PBEsol+DMFT predicts that Be3MoN3 in Cmcm has an electronic specific heat coefficient of 7.420 mJ/(mol K²).
PBEsol+DMFT gives Co3AgCu4 in Pmm2 an electronic specific heat coefficient of 108.08 mJ/(mol K²).
PBEsol+DMFT gives orthorhombic WRh2 in Immm an electronic specific heat coefficient of 7.266 mJ/(mol K²).
PBEsol+DMFT predicts that Ir10CoNi in I4/mmm has an electronic specific heat coefficient of 50.59 mJ/(mol K²).
PBEsol+DMFT gives orthorhombic PtPdGe2 in Pmn21 an electronic specific heat coefficient of 2.396 mJ/(mol K²).
PBEsol+DMFT gives monoclinic CoNiInSb in P21 an electronic specific heat coefficient of 8.980 mJ/(mol K²).
PBEsol+DMFT predicts that cubic K2ZrRuO6 in Fm-3m has an electronic specific heat coefficient of 30.67 mJ/(mol K²).
PBEsol+DMFT gives monoclinic VSn2S2Se4 in C2/m (lattice parameters set to TaSn2S2Se4 values) an electronic specific heat coefficient of 36.180 mJ/(mol K²).
PBEsol+DMFT predicts that tetragonal Mn3P in I-4 (uniaxial strain ε = -0.8% along [001]) has an electronic specific heat coefficient of 26.840 mJ/(mol K²). Measurements on unstrained Mn3P (I-4) find a Sommerfeld coefficient of 104 mJ/(mol K²).
PBEsol+DMFT gives orthorhombic Rh6NiAl5 (010) in Cmmm (6.3 Å thick) an electronic specific heat coefficient of 34.57 mJ/(mol K²).
PBEsol+DMFT gives trigonal ZrCo2P2 in P-3m1 an electronic specific heat coefficient of 13.770 mJ/(mol K²).
PBEsol+DMFT gives orthorhombic CoNi4Al3 in Cmmm an electronic specific heat coefficient of 12.048 mJ/(mol K²).
PBEsol+DMFT gives cubic Na2LiNiH6 in Fm-3m an electronic specific heat coefficient of 6.46 mJ/(mol K²).
PBEsol+DMFT gives monoclinic CoPt2 in C2/m an electronic specific heat coefficient of 41.34 mJ/(mol K²).
PBEsol+DMFT gives ZrTiCuAu3 in Imm2 an electronic specific heat coefficient of 17.214 mJ/(mol K²).
PBEsol+DMFT gives tetragonal Sc6Ir3RuTl2 in I4mm an electronic specific heat coefficient of 9.54 mJ/(mol K²).
PBEsol+DMFT gives tetragonal HfRu2Cu in P4/mmm an electronic specific heat coefficient of 14.780 mJ/(mol K²).
PBEsol+DMFT gives tetragonal VGeS4 in I41md an electronic specific heat coefficient of 11.550 mJ/(mol K²).
PBEsol+DMFT predicts that trigonal RuPt in P-3m1 has an electronic specific heat coefficient of 7.688 mJ/(mol K²).
PBEsol+DMFT gives rhombohedral Pd4Ag in R-3m an electronic specific heat coefficient of 21.275 mJ/(mol K²).
PBEsol+DMFT gives HfTiPd2Ge4 in P4mm an electronic specific heat coefficient of 14.584 mJ/(mol K²).
PBEsol+DMFT predicts that orthorhombic GeRuSi in Pnma has an electronic specific heat coefficient of 1.011 mJ/(mol K²).
PBEsol+DMFT gives rhombohedral Y2ScNi9 in R-3m (pressure: 4.5 GPa) an electronic specific heat coefficient of 42.42 mJ/(mol K²).
PBEsol+DMFT predicts that C15 TiCr2 (uniaxial strain ε = -1.2% along [111]) has an electronic specific heat coefficient of 4.455 mJ/(mol K²).